## chromium(III) oxychloride [Pmmn]
vdW-DF2 results
Cr spin magnetic moment m$_{s}$: 2.40 μ_B

## marcasite chromium diantimonide
DFT (r2SCAN) results
Cr spin magnetic moment m$_{s}$: 3.08 μ_B
experiment: ordered moment = 1.94 μB (marcasite, for Cr, neutron diffraction)